DFT results

1. monoclinic WPt2Se4Te2 in Cm: HSE06 theoretical band-gap energy 0.00 eV
2. monoclinic TlCuCrCl6 in C2: HSE06 theoretical band-gap energy 2.27 eV
3. monoclinic GaAl3PNAs2 in Cm: BLYP theoretical band-gap energy 0.00 eV
4. orthorhombic ordered Sn0.5Si0.5N in Ima2, at 10 GPa: GW (G0W0 from r2SCAN) theoretical band-gap energy 0.66 eV
5. MgPd2F8 in C2/m: HSE06 theoretical band-gap energy 3.14 eV
6. monoclinic Sr3CuRhO6 in C2/c: HSE06 theoretical band-gap energy 1.52 eV
7. Ac3La in Pm-3m: r2SCAN theoretical band-gap energy 0.00 eV
8. cubic Mg2Pt6B in Fm-3m: r2SCAN theoretical band-gap energy 0.00 eV
9. monoclinic Na2TlInI4 in P2/m: r2SCAN50 theoretical band-gap energy 5.05 eV
10. tetragonal In2SiTe in I-42d: r2SCANh theoretical band-gap energy 1.23 eV
11. L12 CrPt3 in Pm-3m, (111) surface, 4.5 Å film: HSE06 theoretical band-gap energy 0.00 eV
12. triclinic C13H13BrO3S in P-1: r2SCAN+rVV10 theoretical band-gap energy 3.51 eV
13. cubic ordered Sc0.75In0.25N in Pm-3m: r2SCAN theoretical band-gap energy 0.84 eV
14. tetragonal LaAg4 in I4/mmm: HSEsol theoretical band-gap energy 0.00 eV
15. MoP2 in Cmc21: HSE06 theoretical band-gap energy 0.00 eV; vs measured: band gap 0 eV (orthorhombic Cmc21, metallic, no gap)
16. Sc2GeSe4 in Fd-3m: HSE06 theoretical band-gap energy 1.26 eV
17. monoclinic LaYTa2O8 in P2: HSE06 theoretical band-gap energy 5.65 eV
18. C12H18Cd3N12O2S4 in P-1: HSE06 theoretical band-gap energy 4.66 eV
19. trigonal ZrPtSe2Te2 in P3m1, +1.5% [11-20] uniaxial strain, lateral dimensions fixed: LDA theoretical band-gap energy 0.00 eV
20. monoclinic InS in C2/c: r2SCAN theoretical band-gap energy 1.03 eV; vs measured: InS (β, orthorhombic, Pnnm): band gap 2.07 eV (indirect)
21. rhombohedral GeIrF6 in R-3: LDA theoretical band-gap energy 0.00 eV
22. monoclinic AsSb in P21/m: HSE12s theoretical band-gap energy 0.00 eV; vs measured: AsSb (R3m): band gap 0 eV (metallic, no gap)
23. monoclinic Fe2(SeO3)3·H2O in P21/c: r2SCAN+U theoretical band-gap energy 2.64 eV
24. Ni2GeO4 in Fd-3m, +3% uniaxial strain along [110]: r2SCANh theoretical band-gap energy 3.31 eV